Simulation summary

- monoclinic francium neptunium oxide Fr$_{2}$Np$_{2}$O$_{7}$ (space group C2/m): HSE06 calculated least direct gap 3.14 eV
- Ba2AmSnO6 (space group Fm-3m): HSE06 calculated least direct gap 2.71 eV
- monoclinic indium niobium oxide InNb$_{3}$O$_{9}$ (space group P2$_{1}$): HSE06 calculated least direct gap 4.42 eV, calculated band gap with spin-orbit coupling 4.29 eV
- tetragonal magnesium silver phosphide Mg$_{5}$Ag$_{2}$P$_{4}$ (space group I$\bar{4}$2m): HSE06 calculated least direct gap 1.77 eV
- monoclinic indium zirconium chloride In$_{3}$ZrCl$_{7}$ (space group Cm): HSE06 calculated least direct gap 2.57 eV, calculated band gap with spin-orbit coupling 2.52 eV
- trigonal gadolinium gold oxide GdAu$_{3}$O$_{6}$ (space group P$\bar{3}$): PBE0 calculated least direct gap 4.28 eV, calculated band gap with spin-orbit coupling 4.02 eV, density 10.30 g/cm³, energy above competing phases -17 meV/atom
- LiSrBO3 (space group P21/c), on the r2SCAN structure: evGW0 calculated least direct gap 8.14 eV
- monoclinic potassium samarium erbium oxide K$_{3}$SmEr$_{2}$O$_{6}$ (space group C2/m): HSE06 (remark: 4f levels left out) calculated least direct gap 5.60 eV
- orthorhombic neodymium osmium oxide NdOsO$_{4}$ (space group Pna2$_{1}$): HSE06 (remark: 4f levels left out) calculated least direct gap 2.11 eV
- monoclinic Cu$_{3}$P$_{4}$O$_{14}$ (space group P2$_{1}$/c): HSE06 calculated least direct gap 0.37 eV
- CuInAl4S8 (space group R3m): HSE06 calculated least direct gap 2.02 eV, calculated band gap with spin-orbit coupling 2.01 eV
- monoclinic TlCsGeO$_{4}$ (space group P2$_{1}$/m): HSE06 calculated least direct gap 2.81 eV, calculated band gap with spin-orbit coupling 2.78 eV, calculated least direct gap with spin-orbit coupling 2.82 eV
- Pr3SiN3Se2 (space group R-3): HSE06 (remark: 4f levels left out) calculated least direct gap 3.00 eV
- hexagonal strontium gallium nitride Sr$_{6}$GaN$_{5}$ (space group P6$_{3}$/mcm): HSE06 calculated least direct gap 1.16 eV, calculated band gap with spin-orbit coupling 1.16 eV
- chalcopyrite AgGaS2 (space group I-42d), on the r2SCAN structure: r2SCANh calculated least direct gap 2.22 eV; vs experimental value: band gap = 2.73 eV
- zinc-blende boron phosphide (space group F$\bar{4}$3m): GW (G0W0 from r2SCAN) calculated least direct gap 4.52 eV, quasiparticle weight at valence top 0.80, quasiparticle weight at conduction bottom 0.81; vs experimental value: BP (F-43m): smallest direct gap = 4.25 eV (film, photo- and electroreflectance)